Simulation summary

Mg₂(BO₃)F (Pnma, #62) by r2SCAN meta-GGA -> high-frequency relative permittivity 2.53, ε_ionic 4.63, refractive index 1.59, birefringence 0.057, sub-bandgap reflectance 0.052, electronic contribution to the polarizability 5.48 Å³ per formula unit
Bi₂O₂S (P-3m1, #164) by r2SCAN meta-GGA -> high-frequency relative permittivity 9.50, ε_ionic 97.1, refractive index 3.08, birefringence 0.017, sub-bandgap reflectance 0.260, electronic contribution to the polarizability 16.3 Å³ per formula unit
Li₂ZnGeO₄ (Pmn2₁, #31) by r2SCANh -> high-frequency relative permittivity 2.99, lowest optical phonon frequency at Γ 98 cm^-1, highest Γ-point phonon frequency including LO–TO splitting 819 cm^-1
MgC2 (P42/mnm) by r2SCAN meta-GGA (remark: has imaginary modes) -> high-frequency relative permittivity 3.91, refractive index 1.98, birefringence 0.157, sub-bandgap reflectance 0.108, electronic contribution to the polarizability 4.49 Å³ per formula unit, highest polar LO phonon frequency 573 cm^-1
LaAuZnP2 (P3m1) by HSE06 hybrid DFT -> high-frequency relative permittivity 17.0, refractive index 4.13, birefringence 0.230, sub-bandgap reflectance 0.372, electronic contribution to the polarizability 21.0 Å³ per formula unit
GaAlN2 (Pmc21) by HSE06 hybrid DFT -> high-frequency relative permittivity 4.61, refractive index 2.15, birefringence 0.035, sub-bandgap reflectance 0.133, electronic contribution to the polarizability 5.68 Å³ per formula unit; vs lab value: Al0.5Ga0.5N (alloy, P63mc): electronic permittivity = 4.4 (film, in the basal plane, infrared ellipsometry)
Sr2CaPN (P4/mmm) by r2SCAN meta-GGA (remark: has imaginary modes) -> high-frequency relative permittivity 7.53, refractive index 2.74, birefringence 0.175, sub-bandgap reflectance 0.217, electronic contribution to the polarizability 19.7 Å³ per formula unit, highest polar LO phonon frequency 442 cm^-1
BiGaTe (Pm) by HSE06 hybrid DFT -> high-frequency relative permittivity 9.72, refractive index 3.12, birefringence 0.512, sub-bandgap reflectance 0.265, electronic contribution to the polarizability 18.5 Å³ per formula unit
SrAg2GeSeS3 (P1) by HSE06 hybrid DFT -> high-frequency relative permittivity 5.91, refractive index 2.43, birefringence 0.228, sub-bandgap reflectance 0.174, electronic contribution to the polarizability 27.7 Å³ per formula unit
BaPtF₆ (R-3m, #166) by r2SCAN meta-GGA (remark: has imaginary modes) -> high-frequency relative permittivity 2.67, refractive index 1.64, birefringence 0.077, sub-bandgap reflectance 0.058, electronic contribution to the polarizability 10.1 Å³ per formula unit, highest polar LO phonon frequency 614 cm^-1